Computed values

r2SCAN+U and HSE06 gives F6GaInNi [P312] a static dielectric constant ε_0 of 11.7.
Experiment gives SrZrO3 (orthorhombic perovskite, Pnma) a static permittivity of 32 (300 K, parallel-plate capacitance). r2SCAN meta-GGA gives strontium zirconium oxide [P4mm] a static dielectric constant ε_0 of 104.0.
r2SCAN meta-GGA gives Be2Te3Zn [Cc] a static dielectric constant ε_0 of 9.1.
N12 predicts that AgAsF6Rb2 [Fm-3m] (on the lattice of Rb2NaAsF6) has a static dielectric constant ε_0 of 10.6.
r2SCAN meta-GGA predicts that GeLi2O4Rb2 [P-1] has a static dielectric constant ε_0 of 8.5.
r2SCAN+D3(BJ) predicts that diboron trisulfide [Cmc2_1] has a static dielectric constant ε_0 of 8.0.
r2SCAN+D3(BJ)-ATM gives cesium tetrafluoroaurate(III) [Immm] a static dielectric constant ε_0 of 5.1.
GGA-PBEsol gives Mg2N3Nb [Cmcm] a static dielectric constant ε_0 of 67.3.